First-principles data

ZrSe3 (space group Cmcm, No. 63), mobile holes (h⁺)
functional: r²SCAN with spin–orbit coupling
remark: The undoped crystal's own electrons and holes change the coefficient by 10 μV/K or more up to 10¹⁹ per cm³ at 600 K and up to 10²⁰ at 900 K, and the second set's often at heavier doping and lower temperature too. Those values, of which some even have their sign reversed, hang on the gap, and on giving electrons and holes the same relaxation time. r2SCAN usually makes a gap too narrow
Seebeck coefficient at 600 K (doping 1e+18 per cm³): 42 μV/K
Seebeck coefficient at 600 K (doping 1e+19 per cm³): 406 μV/K
Seebeck coefficient at 600 K (doping 1e+20 per cm³): 234 μV/K
Seebeck coefficient at 600 K (doping 1e+21 per cm³): 90 μV/K

α2-Ti3Al(10-10) on top of tetragonal LaCuOSe(100)
functional: r²SCAN+rVV10
remark: this method failed a lab check: work of separation
work of separation: 2.23 J/m²

Ba2VO4 (space group I4/mmm, No. 139)
functional: GW (G0W0@r²SCAN)
theoretical least direct gap: 1.89 eV
theoretical band gap with spin-orbit coupling: 1.68 eV
quasiparticle weight at valence top: 0.70
quasiparticle weight at conduction bottom: 0.71

Ba2CaC6O6N6 (space group R-3), Mn on Ca's site
functional: r²SCAN with HSE06 band edges
remark: further charges may be stable
zero phonon line (electron capture at charge +1): 4.26 eV
relaxation energy (electron capture at charge +1): 1.23 eV
mean phonon energy (electron capture at charge +1): 87 meV
lower bound on the Huang Rhys factor (electron capture at charge +1): 14.2
classical barrier to nonradiative capture (electron capture at charge +1): 1.86 eV
emission peak if radiative (electron capture at charge +1): 3.03 eV

trigonal La2O2S(0001) on top of cubic AlAs(111)A
functional: r²SCAN+rVV10
work of separation: 1.78 J/m²
shortest distance across: 1.85 Å
interface dipole: -1.93 eV

Cu3NbTe2S2 (space group Cmm2, No. 35), T = 300 K
functional: r2SCAN
lattice thermal conductivity: 5.3 W/(m K)
isotopically pure lattice thermal conductivity: 5.4 W/(m K)
lattice thermal conductivity in 100 nm grains: 2.9 W/(m K)
lattice thermal diffusivity: 3.2 mm²/s
isochoric heat capacity: 1.64 MJ/(m³ K)
heat capacity weighted anharmonic linewidth percent of frequency: 1.7

Ba2NiO4 (space group I4/mmm, No. 139)
functional: r²SCAN+U
remark: without LO-TO splitting
highest zone-center phonon frequency: 435 cm-1

θ-Al2O3 (space group C2/m), -1.5% uniaxial strain along [010]
functional: r2SCAN
remark: without LO-TO splitting
highest zone-center phonon frequency: 849 cm-1
lab value: unstrained Al2O3 (corundum, R-3c): highest zone-centre phonon 751 cm⁻¹ (ceramic, Raman backscattering)

VNiPt (space group Pmmn, No. 59)
functional: r2SCAN
formation energy: -0.42 eV/atom

NdDy3 (space group P63/mmc, No. 194)
functional: r²SCAN+rVV10
shear modulus: 25 GPa
Young's modulus: 63 GPa

Ag2AuAsTe4 (space group P2/m, No. 10)
functional: r²SCAN+rVV10
volume: 25.2 Å³/atom

K3Ge(OH)S3·H2O (space group P-1), S vacancy, site 2i at 0.23 0.27 0.91
functional: r²SCAN with HSE06 band edges
remark: further charges may be stable
zero phonon line (electron capture at charge +2): 2.15 eV
relaxation energy (electron capture at charge +2): 1.49 eV

NaPb2LaS4 (space group I4/mmm, No. 139), T = 300 K
functional: r²SCAN+rVV10
lattice thermal conductivity: 2.3 W/(m K)
isotopically pure lattice thermal conductivity: 2.3 W/(m K)
lattice thermal conductivity in 100 nm grains: 1.7 W/(m K)
lattice thermal diffusivity: 1.5 mm²/s
isochoric heat capacity: 1.55 MJ/(m³ K)
heat capacity weighted anharmonic linewidth percent of frequency: 5.9

amorphous Al0.68La0.26Ti0.06O1.53
functional: r²SCAN+rVV10
remark: a learned potential made the glass
density: 4.238 g/cm³
Young's modulus: 110 GPa
mean coordination of the cations: 5.22
mean bond length: 2.071 Å
formation energy: -3.40 eV/atom

Mg4HfAg5 (space group P4/mmm, No. 123)
functional: r2SCAN
formation energy: -0.15 eV/atom

LaZnAl3 (space group I4mm, No. 107)
functional: r2SCAN
resistivity times mean free path along worst axis: 29.8 ×10⁻¹⁶ Ω m²

amorphous Al42Mg24Hf22Y12 oxide
functional: r²SCAN+rVV10
remark: a learned potential made the glass
density: 5.210 g/cm³
Young's modulus: 146.548 GPa
mean coordination of the cations: 5.314
mean bond length: 2.014 Å
formation energy: -3.377 eV/atom

Sc4RuAl (space group C2/c, No. 15)
functional: r2SCAN
field gradient Vzz (Ru): -13.6 ×10²¹ V/m²
field gradient's asymmetry (Ru): 0.99
quadrupole coupling size (Ru): 152 MHz
highest NQR line (Ru): 40.2 MHz
field gradient Vzz (Al): 1.75 ×10²¹ V/m²
field gradient's asymmetry (Al): 0.24

ordered Ta0.5Nb0.5Mo4 (space group Cmmm, No. 65)
functional: r2SCAN
lowest optical phonon at the zone centre (negative if imaginary): 113.0 cm⁻¹

Sr4Tl2N (space group I41/amd)
functional: r2SCAN
field gradient Vzz (Tl): -15.2 ×10²¹ V/m²
field gradient's asymmetry (Tl): 0.18
field gradient Vzz (N): -0.64 ×10²¹ V/m²
field gradient's asymmetry (N): 0.00
quadrupole coupling size (N): 0.318 MHz
highest NQR line (N): 0.239 MHz

ErCoC2 (space group Amm2, No. 38)
functional: r2SCAN
superconducting temperature at other mu star without 4f moments (0.10): 0.00 K
superconducting temperature at other mu star without 4f moments (0.16): 0.00 K

La12Co6Zn (space group Im-3, No. 204)
functional: r2SCAN
site moments (Zn): 0.05 μB

ScGa (space group Cmcm), (111) surface
functional: r2SCAN
surface energy: 1.25 J/m2

L12 Ag3In, under uniaxial strain of +1.2% in the [111] direction
functional: PBEsol
density of states within about 0.2 eV of the Fermi level: 0.290 states/eV per atom
mean Fermi velocity: 12.56 10⁵ m/s
energy relative to the unstrained cell: 1.047 meV/atom
uniaxial stress, positive in tension: 1.495 GPa

K2VTe3O12 (space group R-3m, No. 166)
functional: r2SCAN
energy above hull: 2 meV/atom
cohesive energy: 4.19 eV/atom
density: 4.61 g/cm³
formation energy with spin-orbit coupling: -1.550 eV/atom

HfAu3 (space group Pmmn)
functional: PBEsol
formation energy: -0.53 eV/atom

CH3N3O2Se (space group P-1, No. 2), at a pressure of 4 GPa
functional: HSE06+BSE
binding energy of the lowest direct exciton: 2.652 eV
energy of the lowest bright exciton: 3.443 eV

Bi2OS2 (space group P4/nmm)
functional: r2SCAN
remark: doubtful: it includes the strain energy of another functional's geometry
formation energy: -0.76 eV/atom

LiBeInBr4 (space group P21/m, No. 11)
functional: r²SCAN+rVV10
quadrupole coupling size (Be): 0.078 MHz
highest NQR line (Be): 0.044 MHz
field gradient Vzz (In): -2.05 ×10²¹ V/m²
field gradient's asymmetry (In): 0.40
quadrupole coupling size (In): 38.2 MHz
highest NQR line (In): 6.29 MHz

BaCaSn2O6 (space group P4/mmm, No. 123)
functional: v2-sregTM
theoretical smallest direct gap: 1.804 eV

Ca2AgGeSi2 (space group Fmmm)
functional: r2SCAN
elastic constant (C44): 31.8 GPa
elastic constant (C55): 61.0 GPa
elastic constant (C66): 30.4 GPa

Ca3LaAlAs4 (space group P-43n)
functional: r2SCAN
net magnetic moment: 0.00 μB/atom